Compound, Space group, System, Theory, Aqueous decomposition free energy ΔG_pbx at 1.23 V and pH 7 [eV atom⁻¹], "Fraction of non-O, non-H atoms dissolved or released as gas at pH 7 and 1.23 V [%]", Pilling–Bedworth ratio for the O-containing solids formed at pH 7 and 1.23 V
Ca3YO4, I4/mmm, pH: 7, "a Pourbaix diagram (r²SCAN, with tabulated energies of ions and oxides)", 1.07, 100, 0.0